Simulation summary

- ZnGa2O4 (Cmcm): hybrid DFT (HSE06) calculated bandgap 3.63 eV
- trigonal Zr₃IBr₇ (P3m1): r²SCAN+rVV10 band-gap shift per unit pressure -93.1 meV/GPa, calculated derivative of the band gap with respect to ln V 1.48 eV, calculated hydrostatic deformation potential of the lowest direct gap (dE/d ln V) 0.49 eV, logarithmic volume derivative of the magnetic moment 0.06, modulus of hydrostatic compression 15.9 GPa
- Ag2CuFeF7 (C2/c), (11-1) surface, ending in F over F and F, from the bulk band edges: hybrid DFT (HSE06) E_vac − E_VBM 8.39 eV
- Ba3V2O8 (R-3m), Cl on O's site, site 6c at 0 0 0.33: DD-RSH-CAM trap level Et − Ev (+/0) 3.37 eV, trap depth Ec − Et (+/0) 3.86 eV
- tetragonal AlGa₃La (I4mm): MACE-MPA-0 (machine-learned potential) c44 36.37 GPa, VRH Poisson's ratio 0.341, longitudinal wave velocity of the polycrystalline aggregate 3.897 km s⁻¹, aggregate shear-wave velocity VS 1.913 km s⁻¹, elastic Debye temperature θD 232.9 K
- tetragonal Ti₇ZrBa₈O₂₄(110) surface (I4mm), terminated by half a layer of O, with Ba₄ZrTi₃O₄ beneath, from the bulk band edges: hybrid DFT (HSE06) surface electron affinity 3.63 eV
- tetragonal SnPd₆Nb (P4/mmm): DFT (r2SCAN) plasma frequency 3.19 eV, rms Fermi velocity ⟨v_F²⟩^(1/2) 3.44 ×10⁵ m/s, ρ·λ 19.1 ×10⁻¹⁶ Ω m², lowest free-carrier plasma energy 3.12 eV, largest principal plasma frequency 3.31 eV, resistivity × MFP along the best axis 18.1 ×10⁻¹⁶ Ω m²
- Os (P63/mmc): DFT (r2SCAN) resistivity ρa at room temperature 8.5 uOhm cm, resistivity parallel to c at room temperature 5.7 uOhm cm [experiment: resistivity = 9.5 μΩ cm (hcp, 273 K), resistivity = 9.5 μΩ cm (hexagonal close packed, 293 K)]
- Heusler GaMnCo₂: r²SCAN+DMFT at 600 K with a fixed double counting, paramagnetic band gap of the paramagnetic state from DMFT 0.0 eV [experiment: band gap = 0 eV (L2_1 full Heusler, metallic, no gap)]
- W2V2CN3 (Cmmm): r²SCAN+rVV10 D(E) averaged from about 0.2 eV below to about 0.2 eV above EF 0.693 states/eV per atom
- orthorhombic Sn₂Hf (Cmcm), -1.5% biaxial strain in the (001) plane: hybrid DFT (HSE06) average volume per atom 22.2 Å^3/atom
- orthorhombic Ga₇Zn₂Mg (Cmmm): DFT (r2SCAN) lightness (L*) 92, colour parameter a* 0.00, CIELAB yellow-blue coordinate b* 0.00, chroma (C*ab) 0.00